Within r2SCAN, NaBeN (Cmce, No. 64) (remark: without LO-TO splitting) is found to have a top optical phonon of 1002 cm-1.
Within PBEsol, B2 YZn (Pm-3m, No. 221) (uniaxial strain ∥ [001]: -3%) (remark: without LO-TO splitting) is found to have a top optical phonon of 151 cm-1.
antiperovskite MgCNi3 was studied in PBEsol (remark: without LO-TO splitting), where its top optical phonon equals 607 cm-1.
Within PET-OMAD-S (machine-learned potential), ZrTaC2 (P4/mmm, No. 123) (remark: without LO-TO splitting) is found to have a top optical phonon of 638 cm-1.
Within r2SCAN, HfTiO4 (Pnc2, No. 30) (remark: without LO-TO splitting) is found to have a top optical phonon of 809 cm-1.
Within HSE06, Na2CuBN2 (I4/mmm) (remark: without LO-TO splitting) is found to have a top optical phonon of 1741 cm-1.
CsCl-type LiAg was studied in PBE+D3(BJ) (remark: without LO-TO splitting), where its top optical phonon equals 354 cm-1.
Within HSE06, SrZnF4 (I41/a) (remark: without LO-TO splitting) is found to have a top optical phonon of 473 cm-1.
Within MEAM (force field), gamma-TiAl (P4/mmm, No. 123) ((001)-plane biaxial strain: +3%) (remark: without LO-TO splitting) is found to have a top optical phonon of 375 cm-1.
LuCu2Si2 (I4/mmm, No. 139) was studied in PET-OMAD-S (machine-learned potential) (remark: without LO-TO splitting), where its top optical phonon equals 473 cm-1.
MnFe2Ni9 (P-3m1) was studied in MACE-MPA-0 (machine-learned potential) (remark: without LO-TO splitting), where its top optical phonon equals 285 cm-1.
Sc3InAlN5 (R3m) was studied in PET-OMat-S (machine-learned potential) (remark: without LO-TO splitting), where its top optical phonon equals 665 cm-1.
Within PET-OMAD-S (machine-learned potential), AlB2-type YB2 (P6/mmm, No. 191) (under an applied pressure of 8 GPa) (remark: without LO-TO splitting) is found to have a top optical phonon of 663 cm-1.
calcite-type ScBO3 (R-3c) (at 1.5 GPa) was studied in PBEsol (remark: without LO-TO splitting), where its top optical phonon equals 1222 cm-1.
SrTl (Pm-3m, No. 221) was studied in PBEsol (remark: without LO-TO splitting), where its top optical phonon equals 92 cm-1.
YBiAl2O6 (R3, No. 146) was studied in HSE06 (remark: without LO-TO splitting), where its top optical phonon equals 759 cm-1.
Within PBEsol, HfZrTi2N4 (P4/mmm, No. 123) (remark: without LO-TO splitting) is found to have a top optical phonon of 635 cm-1.
Within PBEsol, Ga2AlPAs2 (I-4m2, No. 119) (remark: without LO-TO splitting) is found to have a top optical phonon of 387 cm-1.
Within PET-OMat-S (machine-learned potential), HfGeN2 (R3m) (remark: doubtful: it relaxed to a cell whose proportions differ from the given one's by over 8%; without LO-TO splitting) is found to have a top optical phonon of 575 cm-1.
λ-Ta2O5 was studied in r2SCAN+rVV10 (remark: without LO-TO splitting), where its top optical phonon equals 881 cm-1.
rocksalt LaTe (Fm-3m, No. 225) was studied in PET-OMAD-S (machine-learned potential) (remark: without LO-TO splitting), where its top optical phonon equals 145 cm-1.
HfNbB2 (R-3m, No. 166) was studied in r2SCAN (remark: without LO-TO splitting), where its top optical phonon equals 626 cm-1.
Within PBEsol, ZnTe (F-43m) (+0.8% biaxial strain in the (001) plane) (remark: without LO-TO splitting) is found to have a top optical phonon of 184 cm-1. Measurements on unstrained ZnTe (zinc blende, F-43m) find a highest zone-centre phonon of 177 cm⁻¹ (single crystal, 300 K, off-resonance Raman).
Si3(BO3)4 (I-43d, No. 220) was studied in r2SCAN+rVV10 (remark: without LO-TO splitting), where its top optical phonon equals 1498 cm-1.
AuZn (Pm-3m, No. 221) (at the lattice parameters of CuZn) was studied in PET-OMat-S (machine-learned potential) (remark: without LO-TO splitting), where its top optical phonon equals 232 cm-1.
Within PBEsol, GeSi3 (P3m1, No. 156) ((0001)-plane biaxial strain: -0.8%) (remark: without LO-TO splitting) is found to have a top optical phonon of 499 cm-1. In the lab, Si0.75Ge0.25 (diamond-type random alloy, Fd-3m) shows a highest zone-centre phonon of 502 cm⁻¹ (film, 300 K, Raman scattering).
Within r2SCAN, Sr2SiSeS3 (P21, No. 4) (remark: without LO-TO splitting) is found to have a top optical phonon of 532 cm-1.
Within PET-OMAD-S (machine-learned potential), ScIn2AlN4 (Cmmm) (remark: without LO-TO splitting) is found to have a top optical phonon of 636 cm-1.
PbSn(AsO4)2 (C2/m) was studied in r2SCAN (remark: without LO-TO splitting), where its top optical phonon equals 923 cm-1.
rock-salt ZrN (Fm-3m) (at 2.5 GPa) was studied in PBEsol (remark: without LO-TO splitting), where its top optical phonon equals 511 cm-1.
Within r2SCAN+rVV10, MoPo3O9 (R-3, No. 148) (remark: without LO-TO splitting) is found to have a top optical phonon of 862 cm-1.
YGa2InN4 (I-4m2, No. 119) was studied in PET-MAD-S 1.6 (machine-learned potential) (remark: without LO-TO splitting), where its top optical phonon equals 642 cm-1.